Crystal & Symmetry & System & Method & Remark & Result & experiment \\
\hline
ThCo4P3 & P4/mmm & - & PBE & - & ρ 8.38 g cm⁻³; formation energy with respect to competing phases 55 meV/atom; E_coh per atom 5.43 eV per atom; DOS(E_F) 0.75 per eV per atom & - \\
B2 ruthenium monoaluminide & - & - & PBE & - & DOS near E_F (about ±0.4 eV) 0.756 states/eV per atom; G_VRH 107.9 GPa; Young's modulus (Voigt–Reuss–Hill average) 275.1 GPa; C11 317.1 GPa; C12 147.3 GPa; C44 126.6 GPa & shear modulus = 106 GPa (polycrystal, experimental column of Table 8), Young's modulus = 267 GPa \\
BaCuP & P63/mmc & - & r²SCAN & - & calculated energy band gap 0.0 eV & - \\
Ti4Fe3Ir & Im-3m & - & r²SCAN & - & total magnetic moment per atom 0.2 μ_B/atom & - \\
chalcopyrite Ga0.5Al0.5As & - & - & PBEsol & - & calculated energy band gap 1.2 eV & - \\
Fe4O3F5 & Cmcm & - & r2SCAN+U & - & ρ 4.50 g cm⁻³; formation energy with respect to competing phases 37 meV/atom & - \\
LiIrF6 & R-3 & - & r²SCAN & - & ρ 5.29 g cm⁻³; formation energy with respect to competing phases -29 meV/atom; E_coh per atom 3.84 eV per atom & - \\
Ni2F5 & Cmmm & - & r2SCAN+U & - & total magnetic moment per atom 0.0 μ_B/atom & - \\
lithium calcium germanate & I-42m & - & PBEsol & - & total magnetic moment per atom 0.0 μ_B/atom & - \\
NaLaAs2 & P21/m & - & HSE06 & - & ρ 5.28 g cm⁻³; formation energy with respect to competing phases 116 meV/atom & - \\
NbMoN2 & Imm2 & - & PET-MAD-S 1.6 (machine-learned potential) & - & lowest optical phonon frequency at Γ (imaginary shown as negative) 197.7 cm^-1 & - \\
alpha-diplatinum silicide & - & under +2.25% shear between [100] and [001] & RPBE & - & DOS near E_F (about ±0.2 eV) 0.258 states/eV per atom; mean Fermi velocity ⟨v_F⟩ 10.33 10⁵ m/s; strain energy per atom 1.439 meV/atom; shear stress τ 1.248 GPa & - \\
Mg3ZnSe4 & Cmmm & - & SevenNet-0 (machine-learned potential) & without LO-TO splitting & top zone-centre optical mode 292 cm^-1 & - \\
In2Ga2SbAs3 & Pm & - & PET-MAD-S 1.6 (machine-learned potential) & - & atomic volume 27 Å³ per atom & - \\
FeSi-type RuGe & - & (001)-plane biaxial strain: -1.5% & optB88-vdW & doubtful: the gap is so narrow that the bands may be crossed or inverted & calculated direct gap E_g,dir 0.207 eV & unstrained RuGe (B20 cubic, P213): band gap = 0.15 eV (ceramic, electrical resistivity) \\
MgIn2 & I41/amd & - & PBE & - & atomic volume 25 Å³ per atom & - \\
lithium platinate & C2/m & NM calculation & r²SCAN & - & ρ 7.59 g cm⁻³; E_coh per atom 4.29 eV per atom & - \\
Ba2OBr2 & Cmmm & - & MACE-MPA-0+D3(BJ) (machine-learned potential) & without LO-TO splitting & top zone-centre optical mode 361 cm^-1 & - \\
PtAl3 & P-6m2 & - & PBEsol & - & C33 207.1 GPa; C44 31.37 GPa; isotropic Poisson ratio (VRH) 0.377; longitudinal sound velocity v_l (polycrystalline) 4.565 km/s; transverse acoustic velocity v_T in polycrystalline form 2.029 km/s; Debye temperature Θ_D from the average sound velocity 272.6 K & - \\
Eu2O2Br & P-3m1 & - & r²SCAN & - & heat of formation -3.1 eV per atom & - \\
Zr6NiSn2 & P-62m & NM calculation & r²SCAN & - & rigidity modulus 56 GPa; Young's modulus 146 GPa & - \\
potassium tetraiodopalladate(II) & P4/mmm & - & r2SCAN+rVV10 & - & atomic volume 41 Å³ per atom & - \\
ordered Hf0.5Ti0.5GeSi & F222 & - & PBEsol & - & atomic volume 16 Å³ per atom & - \\
CaRuGe & P4/nmm & - & PBEsol & - & intrinsic resistivity at 300 K 54 micro-ohm cm & - \\
BaAlGeH & P3m1 & pressurized to 4 GPa & PET-MAD-S 1.6 (machine-learned potential) & without LO-TO splitting & top zone-centre optical mode 1349 cm^-1 & BaAlGeH (P3m1) at ambient pressure: highest zone-centre phonon = 1250 cm⁻¹ (powder, infrared and inelastic neutron scattering) \\
AuIn2 & Fm-3m & - & PBEsol & - & cell parameter a 6.536 angstrom; ρ 10.15 g cm⁻³; mean nearest-neighbour (NN) spacing 2.830 angstrom & a = 6.502 Å (fluorite), density = 10.3 g/cm³ \\
La2WN2 & P4/nmm & - & r²SCAN & - & ρ 8.97 g cm⁻³; formation energy with respect to competing phases 146 meV/atom; E_coh per atom 6.15 eV per atom; DOS(E_F) 0.30 per eV per atom & - \\
alpha-silver gallate & - & - & HSE06 & - & calculated minimum direct band gap 3.42 eV & AgGaO2 (β, cristobalite structure, Pna21): band gap = 2.18 eV \\
mercuric hydride & P42/mnm & - & PBE & doubtful: it relaxed to a cell whose proportions differ from the given one's by over 8% & atomic volume 19 Å³ per atom & - \\
LiGaS2 & I-42d & - & PBEsol & - & ρ 2.97 g cm⁻³ & LiGaS2 (Pna21): density = 2.94 g/cm³ (calculated X-ray density) \\
Li2Ag2IrO4 & P42/m & - & r²SCAN & - & atomic volume 12 Å³ per atom & - \\
beta-Y2Si2O7 & C2/m & (110) surface, 10.8 Å film & HSE06@PBE & - & calculated energy band gap 5.9 eV & - \\